Formula & Space group & Case & Theory & Remark & Result & experiment \\
\hline
AuNdGe & #186 & - & DFT-HSE06 & 4f levels left out & calculated band gap E_g 0.00 eV & - \\
Ir6Sr4O19 & #197 & Ir-193 Mossbauer data & DFT-r2SCAN & - & iridium isomer shift referenced to metallic iridium 0.03 mm/s & - \\
Fe3NbP6O24 & #146 & - & r²SCAN+U & - & magnetic moment per atom 0.26 Bohr magnetons per atom & - \\
Rb2NaAcCl6 & P21/c & - & r²SCAN+rVV10 & - & hull distance 61 meV/atom; atomisation energy per atom 3.94 eV atom⁻¹; D_calc 3.32 g cm⁻³; ΔE_f with SOC -2.493 eV atom⁻¹ & - \\
LiZnAlSb2 & P-4m2 & - & DFT-HSE06 & - & calculated band gap E_g 1.24 eV & - \\
FeSi-type CrSi & - & - & r²SCAN+DMFT at 600 K with a fixed double counting, paramagnetic & - & charge gap of the paramagnetic DMFT solution 0.0 eV; instantaneous on-site magnetic moment m_inst (DMFT) 2.022 Bohr magnetons & band gap 0 eV (metallic, no gap) \\
Hg2PbSeTe2 & #156 & keeping the PbCd2SeTe2 lattice & DFT-r2SCAN & - & avg. NN distance r_NN 2.829 Å; average distance from the Hg site to its 4 nearest neighbors 2.789 Å & - \\
Sn3AuCa4(001) surface & #123 & half a plane of Ca termination above Sn and Ca & DFT-r2SCAN & - & work function φ 2.30 eV & - \\
AuAgP2O4 & #6 & superlattice with 2/2 periodicity & r²SCAN+D3(BJ) & - & ΔE_f -1.22 eV atom⁻¹ & - \\
Np3As4 & #220 & - & DFT-r2SCAN & - & plasma frequency ω_p 1.34 eV; rms Fermi velocity ⟨v_F²⟩^(1/2) 1.54 ×10⁵ m/s; ρλ 45.6 ×10⁻¹⁶ Ω m² & - \\
Bi2O3 & #6 & - & DFT-r2SCAN & - & average atomic basin volume of bismuth from Bader analysis 21.3 Å³; average atomic basin volume of oxygen from Bader analysis 14.8 Å³ & - \\
Sc3SbSe2Te4 & #6 & - & rSCAN & - & calculated band gap E_g 0.80 eV & - \\
Ir3LaRa4O12 & #12 & - & DFT-r2SCAN & - & hole effective mass along a 1.7 m_0; b-axis hole mass m_h,b 4.0 m_0; m_h* (⊥ ab plane) 16 m_0 & - \\
Hf7Ca2O16 & #148 & - & DFT-r2SCAN & - & ΔE_f -3.74 eV atom⁻¹ & - \\
Ti3Na2O7 & #11 & - & r²SCAN0 & - & volume 11.8 Å3/atom & volume 12.16 Å³/atom (diffraction) \\
Ag3AuSc2 & #99 & - & DFT-PBEsol & - & density of states within about 0.4 eV of the Fermi energy 0.396 states/eV per atom & - \\